Simulation summary

r2SCAN run on CuScO2 (space group C2/m, No. 12) (remark: doubtful: two programs disagree under PBEsol) finished: average linear thermal expansion coefficient at 300 K = 2.812 ppm/°C
r2SCAN run on CuIn2 (space group Fm-3m, No. 225) (remark: doubtful: differences from other cells or methods may come from unequal k-meshes, smearings or other settings) finished: average linear thermal expansion coefficient at 300 K = 19.06 ppm/°C, mode-averaged Grüneisen parameter at T = 300 K = 2.041
PBEsol run on BaWO4 (space group I4_1/amd, No. 141) (remark: doubtful: two programs disagree under PBEsol) finished: average linear thermal expansion coefficient at 300 K = 4.495 ppm/°C; vs expt.: BaWO4 (I41/a): linear thermal expansion coefficient 5.1 10⁻⁶/K (single crystal, in the basal plane, 298.15 to 573.15 K)